zircon-type hafnium(IV) silicate | r2SCAN, at 300 K with vibrations | equilibrium volume at 300 K (r2SCAN + phonons): 10.85 Å^3/atom [experiment: volume 10.73 Å³/atom (diffraction)]
Rh5CaAs2 (Immm, orthorhombic) | r2SCAN, at 300 K with vibrations | equilibrium volume at 300 K (r2SCAN + phonons): 16.52 Å^3/atom
CaFe2O4-type Co2CaO4 | r2SCAN, at 300 K with vibrations | equilibrium volume at 300 K (r2SCAN + phonons): 9.41 Å^3/atom